When a H$_{i}$[0] center in zeta-V$_2$O$_5$ (42-atom cell) is calculated with WC, the net spin magnetization integrated over the cell is 1 Bohr magnetons and the maximum site-projected spin moment is 0.477 Bohr magnetons.
We ran r2SCAN on a V$_{Cu}$[0] center in Y$_4$CuTe$_3$ [Cmcm] (Cu-rich) and found that its defect formation energy is 1.24 eV.
When Mn2Ga9 [P21/c] is calculated with r2SCAN, the ⟨q$_{Bader}$⟩(Mn) is 0.28 e and the ⟨q$_{Bader}$⟩(Ga) is -0.06 e.
When CaV2O6 [C2/m] is calculated with PBE+U (remark: it relaxed far from the starting structure), the cell parameter a is 10.852 angstrom, the b-axis lattice constant is 3.666 angstrom, the c lattice constant is 7.217 angstrom and the β angle is 100.64 deg. In experiments on it, a = 10.063, b = 3.674, c = 7.04 Å (powder, synchrotron X-ray diffraction, on the paper's own axes).
When a Gd$_{Ca}$ center in CaGa$_2$Se$_4$ [I422] is calculated with HSE06 (remark: 4f levels left out), the (+/0) level relative to the valence band maximum is 2.60 eV and the (+/0) level's depth below the conduction band minimum is 0.02 eV.
We ran r2SCAN + spin-orbit coupling on RhSbP [P2$_1$/c] (remark: The undoped crystal's own electrons and holes change the coefficient by 10 μV/K or more up to 10¹⁸ per cm³ at 600 K and up to 10¹⁹ at 900 K, and the second set's often at heavier doping and lower temperature too. Those values hang on the gap, and on giving electrons and holes the same relaxation time. r2SCAN usually makes a gap too narrow. HSE06 gives these bands a gap of 0.71 eV) and found that its intrinsic Seebeck coefficient along the direction of highest electrical conductivity at room temperature is 215 μV K⁻¹, its intrinsic Seebeck coefficient along the direction of highest electrical conductivity at 600 K is 207 μV K⁻¹, its intrinsic Seebeck coefficient along the direction of highest electrical conductivity at 900 K is 179 μV K⁻¹, its thermoelectric power of the undoped crystal along its second-best conducting axis at room temperature is 333 μV K⁻¹, its thermoelectric power of the undoped crystal along its second-best conducting axis at 600 K is 216 μV K⁻¹ and its thermoelectric power of the undoped crystal along its second-best conducting axis at 900 K is 157 μV K⁻¹.
We ran r2SCAN on Hf$_2$TiO$_6$ [P4$_2$/mnm] and found that its bandgap temperature coefficient dE_g/dT at room temperature is -0.37 meV/K, its zero-point renormalization of the band gap is -610 meV, its band gap renormalization at room temperature is -655 meV, its band gap shift ΔE$_g$ at room temperature relative to 0 K is -45 meV and its average electronic permittivity ε$_{el}$ is 5.10.
When ordered HfSn$_{0.5}$Ge$_{0.5}$O$_4$ [I$\bar{4}$m2] (+2.25% shear strain between [110] and [001]) is calculated with PBEsol, the E(ε) − E(0) is 1.261 meV/atom and the shear stress τ is 1.478 GPa.
When Mg$_2$Ga$_2$PN$_5$ [P1] is calculated with r2SCAN+rVV10, the calculated lowest direct bandgap is 3.36 eV.
When Ce$_2$CuMnS$_5$ [Cmc2$_1$] is calculated with r2SCAN, the density of electronic states at ε$_F$ is 0.91 per eV per atom.
We ran HSE06 on K$_2$MgCoF$_6$ [P4/mmm] and found that its calculated lowest direct bandgap is 5.11 eV.
When a C$_{i}$ center in a-ZnSnO$_3$ (mean over sites) is calculated with r2SCAN (remark: the same calculation in HSE06 failed its lab check; a learned potential made the glass), the (4+/2+) level relative to the valence band maximum is 1.25 eV and the (2+/0) level relative to the valence band maximum is 1.77 eV.
We ran HSE06 with r2SCAN's spin-orbit shift on Mg(OH)2 on WSe2 and found that its calculated bandgap of WSe$_2$ is 1.72 eV and its calculated bandgap of Mg(OH)$_2$ is 4.69 eV.
When a V$_{Al}$[0] center (site 1 of 3) in Ga$_3$Al$_3$PAs$_5$ [Pm] (24-atom cell, from the pure elements) is calculated with LAK (remark: doubtful: it includes the strain energy of another functional's geometry), the defect formation energy is 4.05 eV.
When P2/c yttrium tantalate (001)/C2/c niobium pentoxide (100) is calculated with r2SCAN+rVV10, the interfacial work of separation is 2.42 J m⁻², the shortest interatomic distance across the interface is 2.02 angstrom and the dipole potential step across the interface is -0.211 eV.
When HfTi$_2$Si [Cmcm] is calculated with r2SCAN, the bare intraband plasma frequency ħω_p is 3.24 eV, the lowest principal unscreened plasma frequency is 1.92 eV, the position of the lowest plasmon resonance is 17.91 eV, the localised surface plasmon Q factor (−ε$_1$/ε$_2$) for 633 nm light is 0.17, the opaque-surface solar absorptance α$_{sol}$ is 45 % and the luminous transmittance of a 10 nm thick film is 27 %.